DFT results

Crystal; Symmetry; Case; Functional; Remark; Result; experiment
hexagonal Hf5Si3(10-11) deposited on chalcopyrite AgGaTe2(101); -; -; r²SCAN+rVV10; -; "shortest interfacial contact distance 2.42 Å; interface dipole Δ -0.701 eV"; -
K2Pb(OH)6; R-3; (11-20) surface, ending in half a plane of H over O, half a plane of H and O, from the bulk band edges; r2SCAN meta-GGA; -; surface EA 3.96 eV; -
Al23Y11.3Hf4.7O60.9 glass; -; -; r²SCAN+rVV10; a learned potential made the glass; "average Z*(Al) 2.75 e; average Z*(Hf) 4.59 e; average Z*(O) -2.07 e; average Z*(Y) 3.68 e"; -
iron trigallide (FeGa3); P4_2/mnm; at 600 K; r2SCAN meta-GGA; -; "a-axis phonon thermal conductivity κ_ph 3.0 W/m·K; lattice thermal conductivity along [010] 3.0 W/m·K; c-axis phonon thermal conductivity k_ph 2.8 W/m·K"; -
Ba4YRe2O12; R-3m; -; r2SCAN meta-GGA; -; volume 14.6 Å^3/atom; -
Y2OTe2; C2/m; -; r²SCAN+rVV10; -; "4d orbital population per Y atom (occupied states) 1.7; barycentre of the filled part of the Y 4d band referenced to the valence band edge E_v -3.48 eV; 2p orbital population per O atom (occupied states) 4.9; barycentre of the filled part of the O 2p band referenced to the valence band edge E_v -4.55 eV; 5s orbital population per Te atom (occupied states) 1.7; barycentre of the filled part of the Te 5s band referenced to the valence band edge E_v -10.76 eV"; -
α-lithium aluminium oxide; R-3m; at 300 K; r2SCAN meta-GGA; -; "a-axis phonon thermal conductivity κ_ph 30 W/m·K; lattice thermal conductivity along [010] 30 W/m·K; c-axis phonon thermal conductivity k_ph 11 W/m·K"; LiAlO2 (P41212): thermal conductivity = 13.5 W/(m K) (300 K, experimental value quoted from Ortiz et al.)
Li2AgF5; C2/m; -; HSE06 hybrid DFT; -; computed E_gap 1.67 eV; -
ferroelectric caesium dihydrogen arsenate; -; -; r²SCAN+rVV10; -; "crystal density 3.67 g/cm^3; energy above the convex hull of competing phases -11 meV per atom; E_coh 3.99 eV atom⁻¹"; CsH2AsO4 (I-42d): density = 3.53 g/cm³ (single crystal)
Ti5Fe6Al; Immm; -; r2SCAN meta-GGA; -; volume 12.4 Å^3/atom; -
LiPuOSe; P4/nmm; -; r2SCAN meta-GGA; -; CBM effective mass 3.80 m_e; -
ZrInAl2; P4/mmm; -; r2SCAN meta-GGA; -; "real part of the dielectric function at 633 nm 2.0; ε_2 at 633 nm 13"; -
Zr2Rh; I4/mcm; -; r2SCAN meta-GGA; -; "ω_p 3.59 eV; RMS Fermi velocity 2.64 ×10⁵ m/s; ρλ 11.1 ×10⁻¹⁶ Ω m²; lowest plasma frequency ω_p 3.56 eV; plasma frequency along the direction where it is highest 3.66 eV; ρ × λ (best axis) 10.5 ×10⁻¹⁶ Ω m²"; -
CsMg2P3O10; Pbcn; -; r²SCAN with spin–orbit coupling; -; "hole-band spin splitting 0.00 meV; valence-band linear Rashba/Dresselhaus spin-splitting coefficient 0.00 eV Å; spin-splitting energy ΔE (CB) 0.00 meV; spin-splitting parameter α of the conduction band 0.00 eV Å"; -
Cs2KAt3; P-3m1; -; r2SCAN meta-GGA; -; "crystal density 4.484 g/cm^3; mean nearest-neighbour distance 3.826 Å; unit cell dimension a 5.446 Å; cell length c 13.48 Å; average of the 6 shortest interatomic distances from the Cs site 3.951 Å"; -
C14H17NO3; Cc; -; r²SCAN+rVV10; -; "V_zz at the N nucleus -4.39 ×10²¹ V/m²; nitrogen electric field gradient (EFG) asymmetry parameter 0.67; magnitude of e²qQ/h at the N site 2.17 MHz; frequency of the uppermost N NQR line 1.99 MHz"; -
Rb2KNiF6; I4/mmm; -; r²SCAN+U; -; "band gap pressure coefficient 2.0 meV/GPa; computed band gap volume deformation potential -0.09 eV; computed volume deformation potential of the minimum direct band gap -0.23 eV; d(log moment)/d(log volume) 0.14; bulk modulus 43.7 GPa"; -
La2TiAu3Al4; P-4m2; -; r2SCAN meta-GGA; -; volume 21.0 Å^3/atom; -
rock-salt lanthanum monoarsenide; -; -; HSE06 with spin–orbit coupling; -; "number density of carriers of each sign without doping at 300 K 3e+19 cm⁻³; number density of carriers of each sign without doping at 600 K 4.6e+19 cm⁻³; number density of carriers of each sign without doping at 900 K 7e+19 cm⁻³"; -
Gd3AlCrS7; P1; -; r2SCAN meta-GGA; -; magnetic moment per atom 0.58 μB/atom; -
CuBr3; P-1; -; r²SCAN+rVV10; -; density of electronic states at ε_F 0.19 per eV per atom; -
MnSn2O6; P4_2/mnm; at 600 K; r²SCAN+U; -; "grain-interior phonon thermal conductivity parallel to a at 100 nm grain size 8.4 W/m·K; lattice thermal conductivity along the b axis within a single 100 nm grain 8.4 W/m·K; c-axis lattice thermal conductivity of a single 100 nm grain 8.2 W/m·K"; -
SrMo0.25Ge0.75O3; Pm-3m; random alloy; HSE06 hybrid DFT; -; computed E_gap 1.17 eV; -
plumbic oxide (PbO2); I4_1/amd; -; r²SCAN+rVV10; -; computed E_gap 0.17 eV; PbO2 (β, P42/mnm): optical gap = 1.7 eV